Simulation summary

Q: What does r2SCAN, of the electrons alone, at long wavelengths give for monoclinic NbO2(ClO2) [C2, monoclinic]?
A: The optical birefringence is 0.443 and the n is 2.023.

Task: estimate the DFT-PBE result for the orthorhombic TiTa2Si6 (001) surface [C222, orthorhombic] (6.6 Å thick).
Answer: WF 3.98 eV

Q: What does HSEsol give for tetragonal NaMgSb [P4/nmm, tetragonal]?
A: The calculated E_g^dir is 1.72 eV, the ρ_calc is 3.46 g/cm3 and the energy relative to competing phases is -119 meV atom⁻¹.

Q: What does DFT (r2SCAN) give for half-Heusler MgPdSb?
A: The electrical resistivity due to phonon scattering at room temperature in the direction of highest conductivity, calculated with r²SCAN is 10.36 uOhm cm, the resistivity anisotropy ρ_max/ρ_min (r2SCAN) is 1, the electrical resistivity due to phonon scattering at 77 K, calculated with Ziman's formula and the r2SCAN functional is 1.82 uOhm cm, the r2SCAN phonon-limited TCR at room temperature is 0.36 % per K, the r2SCAN Drude scattering time τ at room temperature is 12.0 fs and the unscreened plasma frequency ω_p from the r²SCAN functional is 6.28 eV.

Task: estimate the DFT-PBEsol result for orthorhombic HfPtSi [Pnma, orthorhombic] (remark: without LO-TO splitting).
Answer: top zone-centre optical mode 400 cm^-1

Q: What does DFT-PBEsol give for trigonal B8P7N [P3m1, trigonal]?
A: The average electron effective mass is 0.52 mₑ.

Task: estimate the RPBE result for rhombohedral Pd3PbBiS2 [R-3m, rhombohedral] (compare: mixture).
Answer: V_RPBE 22.65 A^3/atom and RPBE enthalpy of formation ΔH_f at 0 K -0.339 eV per atom

Task: estimate the PET-OMat, on slabs that it relaxed and DFT didn't result for tetragonal BaCeN2 [P4/nmm, tetragonal].
Answer: area-weighted surface energy ⟨γ⟩ from the Wulff construction (MLIP-relaxed slabs, no DFT relaxation) 0.54 J/m^2, A_hkl/A_total of the dominant {hkl} form in the Wulff construction (MLIP-only slab relaxation) 61 %, flatness of the Wulff construction from ML-relaxed slabs without DFT relaxation 1, Wulff shape elongation (slabs relaxed with an MLIP only) 1.08 and sphericity Ψ of the Wulff construction from MLIP-relaxed slabs without DFT relaxation 0.92

Task: estimate the r2SCAN+U+rVV10 result for alpha-ferric oxyhydroxide.
Answer: magnetization M 0.00 Bohr magnetons per atom

Task: estimate the r2SCAN+rVV10 result for MnThSe3 [Cmcm].
Answer: cell volume per atom 23.8 A^3/atom
As measured, MnThSe3 (Cmcm) has a volume of 23.95 Å³/atom (diffraction).

Q: What does r2SCAN+U+rVV10 give for orthorhombic thallium iron trichloride [Cmmm, orthorhombic]?
A: The maximum on-site magnetic moment is 3.56 μ_B, the J_s is 0.00 T and the energy by which FM order is favored over the best competing order is -70 meV per magnetic atom.

Q: What does DFT (r2SCAN) give for tetragonal barium digermanide [P4_2/mmc, tetragonal]?
A: The formation energy from the elements is -0.56 eV per atom.

Task: estimate the r2SCAN+rVV10 result for hexagonal K2PtS2 [P-62m, hexagonal].
Answer: cell volume per atom 24.6 A^3/atom
Measurements on K2PtS2 (Immm) find a volume of 23.82 Å³/atom (diffraction).

Q: What does DFT (r2SCAN) give for monoclinic Cs4BaS3 [Pm, monoclinic] (spin polarisation off)?
A: The formation energy from the elements is -1.45 eV per atom.

Task: estimate the r2SCAN+rVV10 with independent particles and r2SCAN+rVV10's gap, where absorption reaches 1 per μm result for Rb2SBr6 [Fm-3m] (remark: by direct transitions alone, 0.39 eV above the indirect gap).
Answer: threshold energy hν for an absorption coefficient of 1 per micron 1.86 eV

Task: estimate the DFT (LDA) result for rhombohedral lanthanum scandate [R-3c, rhombohedral] (in the LaLuO3 lattice).
Answer: hole conductivity effective mass (directional harmonic mean) 0.838 mₑ

Q: What does r2SCAN+rVV10 give for orthorhombic BaAu2Se2 [Fmmm, orthorhombic]?
A: The B_0 is 53 GPa.

Task: estimate the phonons alone in r2SCAN, at 300 K result for tetragonal LiPt2Be [P4/mmm, tetragonal].
Answer: electron λ_mfp (300 K, r2SCAN) 30.6 nm

Q: What does r2SCAN+rVV10 give for β-Cu2HgI4 [I-42m]?
A: The m_h* along the heaviest direction is 1.27 mₑ, the energy separation between the highest and second-highest valence bands at the VBM k-point is 0.00 eV, the minimum CB to CB+1 separation ΔE_min around the CBM is 2.06 eV and the minimum energy spacing between the highest and second-highest valence bands near the band edge is 0.00 eV.

Task: estimate the hybrid DFT (HSE06) result for orthorhombic RbTaS3 [Pna2_1, orthorhombic].
Answer: calculated E_gap 2.03 eV

Q: What does rev-vdW-DF2 give for a nanosheet of monoclinic ordered Hf0.6Zr0.4S2 [C2/m, monoclinic] (number of layers: 1)?
A: The energy of cleavage is 0.31 J/m^2.

Task: estimate the PBE+SOC result for LiF [Fm-3m].
Answer: cell volume per atom 8.6 A^3/atom
When it is measured, the volume is 8.17 Å³/atom (diffraction).

Q: What does DFT-PBEsol give for trigonal CSi7 [P3m1, trigonal]?
A: The elastic stiffness coefficient c33 is 261.7 GPa, the elastic stiffness coefficient c44 is 52.55 GPa, the Poisson's ratio ν_H in the Hill approximation is 0.257, the empirically estimated Vickers hardness is 8.877 GPa, the isotropic aggregate V_P is 8.510 km/s and the aggregate shear-wave velocity V_S is 4.869 km/s.

Q: What does DFT (r2SCAN) give for FeNiP [P4/nmm]?
A: The ρ_calc is 7.08 g/cm3, the energy relative to competing phases is 31 meV atom⁻¹, the cohesive energy (E_coh) is 4.64 eV per atom and the DOS at E_F is 0.29 per eV per atom.